Calculated properties

Formula  Symmetry  System  Theory  Volume [Å³/atom]  observed
orthorhombic CaIn  Cmmm  -  DFT (r2SCAN)  28.2  -
Mg5CrS6  C2/m  -  DFT (r2SCAN)  17.5  -
rhombohedral NH4NaLi2Lu3Be2F17  R3  -  DFT (r2SCAN)  10.5  -
orthorhombic GeO2  Pnma  -  r2SCAN+rVV10  10.0  GeO2 (P42/mnm): volume = 9.26 Å³/atom (diffraction)
Ta2Sn  I4/mmm  -  DFT (r2SCAN)  19.0  -
wurtsalt ZnZrN2  P3m1  -  DFT (r2SCAN)  12.3  -
HgInAlSe4  I-4  -  r2SCAN+rVV10  27.3  -
BaMg3Ni  Pm-3m  -  DFT (r2SCAN)  25.9  -
monoclinic Ta2W5  C2/m  +1% biaxial strain in the (001) plane  DFT (r2SCAN)  16.6  -
orthorhombic ordered K0.5Li0.5NpSe2  Cmcm  -  r2SCAN+rVV10  27.6  -
orthorhombic VH  Cccm  -  DFT (r2SCAN)  7.8  -
K2BeTe2  Ibam  -  r2SCAN+rVV10  32.3  -